Calculated properties

Boltzmann equation in r²SCAN run on CrVO4-type indium phosphate (#63) finished: fractional contribution of intermode tunnelling to κph at T = 300 K from the phonon Boltzmann equation in r2SCAN = 2.09 %, anisotropy factor κ_lat(max)/κ_lat(min) at T = 300 K from the BTE with the r2SCAN meta-GGA = 1.82, lowest directional κL at 300 K (r2SCAN, phonon BTE) = 7.58 W/m·K, mean fractional phonon linewidth at T = 300 K from r²SCAN Boltzmann transport calculations = 1.70 %, average lattice thermal conductivity at 300 K from the Boltzmann transport equation with r2SCAN = 10.26 W/m·K, r2SCAN orientationally averaged lattice thermal conductivity κ_lat for 20 nm grains at 300 K = 3.65 W/m·K
Boltzmann equation in r²SCAN run on CaZrN2 (R-3m) finished: fractional contribution of intermode tunnelling to κph at T = 300 K from the phonon Boltzmann equation in r2SCAN = 2.05 %, anisotropy factor κ_lat(max)/κ_lat(min) at T = 300 K from the BTE with the r2SCAN meta-GGA = 1.70, lowest directional κL at 300 K (r2SCAN, phonon BTE) = 8.62 W/m·K, mean fractional phonon linewidth at T = 300 K from r²SCAN Boltzmann transport calculations = 2.24 %, average lattice thermal conductivity at 300 K from the Boltzmann transport equation with r2SCAN = 12.66 W/m·K
Boltzmann equation in r²SCAN run on Ba5Nb4O15 (#164) finished: fractional contribution of intermode tunnelling to κph at T = 300 K from the phonon Boltzmann equation in r2SCAN = 19.65 %, r2SCAN anisotropy ratio (max/min) of the lattice thermal conductivity κL at 300 K = 1.4, smallest principal value of the lattice thermal conductivity tensor at 300 K calculated with the r²SCAN functional = 2.04 W/m·K, mean phonon Γ/ω (r2SCAN, 300 K) = 2.8 %, average lattice thermal conductivity at 300 K from the Boltzmann transport equation with r2SCAN = 2.63 W/m·K
Boltzmann equation in r²SCAN+rVV10 run on Er3GaS6 (Cmc21) finished: fractional contribution of intermode tunnelling to κph at T = 300 K from the phonon Boltzmann equation in r2SCAN = 5.47 %, anisotropy factor κ_lat(max)/κ_lat(min) at T = 300 K from the BTE with the r2SCAN meta-GGA = 1.42, lowest directional κL at 300 K (r2SCAN, phonon BTE) = 3.02 W/m·K, mean fractional phonon linewidth at T = 300 K from r²SCAN Boltzmann transport calculations = 1.47 %, average lattice thermal conductivity at 300 K (r2SCAN+rVV10) = 3.84 W/m·K
Boltzmann equation in r²SCAN+rVV10 run on ZnBe3Se4 (P-43m) finished: fractional contribution of intermode tunnelling to κph at T = 300 K from the phonon Boltzmann equation in r2SCAN = 0.65 %, anisotropy factor κ_lat(max)/κ_lat(min) at T = 300 K from the BTE with the r2SCAN meta-GGA = 1.00, lowest directional κL at 300 K (r2SCAN, phonon BTE) = 29.44 W/m·K, mean fractional phonon linewidth at T = 300 K from r²SCAN Boltzmann transport calculations = 0.46 %, average lattice thermal conductivity at 300 K from the Boltzmann transport equation with r2SCAN = 29.44 W/m·K
Boltzmann equation in r²SCAN run on chalcopyrite silver gallium selenide finished: fractional contribution of intermode tunnelling to κph at T = 300 K from the phonon Boltzmann equation in r2SCAN = 15.11 %, anisotropy factor κ_lat(max)/κ_lat(min) at T = 300 K from the BTE with the r2SCAN meta-GGA = 1.15, lowest directional κL at 300 K (r2SCAN, phonon BTE) = 0.74 W/m·K, mean fractional phonon linewidth at T = 300 K from r²SCAN Boltzmann transport calculations = 5.08 %, average lattice thermal conductivity at 300 K (r2SCAN) = 0.815 W/m·K; vs experiment: thermal conductivity = 1.1 W/(m K) (295 K, earlier value)
Boltzmann equation in r²SCAN run on ordered Sn0.5Ge0.5O2 (#65) finished: fractional contribution of intermode tunnelling to κph at T = 300 K from the phonon Boltzmann equation in r2SCAN = 1.00 %, anisotropy factor κ_lat(max)/κ_lat(min) at T = 300 K from the BTE with the r2SCAN meta-GGA = 1.49, lowest directional κL at 300 K (r2SCAN, phonon BTE) = 25.78 W/m·K, mean fractional phonon linewidth at T = 300 K from r²SCAN Boltzmann transport calculations = 1.10 %, average lattice thermal conductivity at 300 K (r2SCAN) = 33.2 W/m·K
Boltzmann equation in r²SCAN+rVV10 run on AgAlTe2 (I-42d) finished: fractional contribution of intermode tunnelling to κph at T = 300 K from the phonon Boltzmann equation in r2SCAN = 6.00 %, maximum-to-minimum directional phonon thermal conductivity ratio at 300 K from vdW-corrected r²SCAN = 1.11, minimum over directions of the lattice thermal conductivity (LTC) at 300 K using r²SCAN with a dispersion correction = 1.43 W/m·K, mean relative phonon linewidth at 300 K (dispersion-corrected r2SCAN) = 2.7 %, average lattice thermal conductivity at 300 K from the Boltzmann transport equation with r2SCAN = 1.53 W/m·K
Boltzmann equation in r²SCAN run on CsVN2 (#64) finished: fractional contribution of intermode tunnelling to κph at T = 300 K from the phonon Boltzmann equation in r2SCAN = 6.01 %, anisotropy factor κ_lat(max)/κ_lat(min) at T = 300 K from the BTE with the r2SCAN meta-GGA = 7.97, lowest directional κL at 300 K (r2SCAN, phonon BTE) = 0.84 W/m·K, mean fractional phonon linewidth at T = 300 K from r²SCAN Boltzmann transport calculations = 1.99 %, average lattice thermal conductivity at 300 K (r2SCAN) = 4.2 W/m·K
Boltzmann equation in r²SCAN+rVV10 run on Li4NpO5 (#87) finished: fractional contribution of intermode tunnelling to κph at T = 300 K from the phonon Boltzmann equation in r2SCAN = 11.49 %, mean fractional phonon linewidth at T = 300 K from r²SCAN Boltzmann transport calculations = 6.91 %
Boltzmann equation in r²SCAN run on CaCuAs (#62) finished: fractional contribution of intermode tunnelling to κph at T = 300 K from the phonon Boltzmann equation in r2SCAN = 36.00 %, r2SCAN anisotropy ratio (max/min) of the lattice thermal conductivity κL at 300 K = 1.41, smallest principal value of the lattice thermal conductivity tensor at 300 K calculated with the r²SCAN functional = 0.68 W/m·K, mean phonon Γ/ω (r2SCAN, 300 K) = 7.4 %, average lattice thermal conductivity at 300 K from the Boltzmann transport equation with r2SCAN = 0.78 W/m·K
Boltzmann equation in r²SCAN+rVV10 run on Sn2WO5 (#14) finished: fractional contribution of intermode tunnelling to κph at T = 300 K from the phonon Boltzmann equation in r2SCAN = 28.19 %, mean relative phonon linewidth at 300 K (dispersion-corrected r2SCAN) = 3.5 %
Boltzmann equation in r²SCAN run on BaSi6N8 (Imm2) finished: fractional contribution of intermode tunnelling to κph at T = 300 K from the phonon Boltzmann equation in r2SCAN = 1.38 %, mean fractional phonon linewidth at T = 300 K from r²SCAN Boltzmann transport calculations = 0.50 %, average lattice thermal conductivity at 300 K (r2SCAN) = 22.2 W/m·K
Boltzmann equation in r²SCAN run on LiBeAs (P4/nmm) finished: fractional contribution of intermode tunnelling to κph at T = 300 K from the phonon Boltzmann equation in r2SCAN = 2.15 %, anisotropy factor κ_lat(max)/κ_lat(min) at T = 300 K from the BTE with the r2SCAN meta-GGA = 2.14, lowest directional κL at 300 K (r2SCAN, phonon BTE) = 4.65 W/m·K, mean fractional phonon linewidth at T = 300 K from r²SCAN Boltzmann transport calculations = 2.86 %, average lattice thermal conductivity at 300 K (r2SCAN) = 8.2 W/m·K
Boltzmann equation in r²SCAN+rVV10 run on MgAgBi (#216) finished: fractional contribution of intermode tunnelling to κph at T = 300 K from the phonon Boltzmann equation in r2SCAN = 2.78 %, mean relative phonon linewidth at 300 K (dispersion-corrected r2SCAN) = 2.5 %
Boltzmann equation in r²SCAN run on NiWO4 (P2/c) finished: fractional contribution of intermode tunnelling to κph at T = 300 K from the phonon Boltzmann equation in r2SCAN = 3.32 %, mean fractional phonon linewidth at T = 300 K from r²SCAN Boltzmann transport calculations = 1.65 %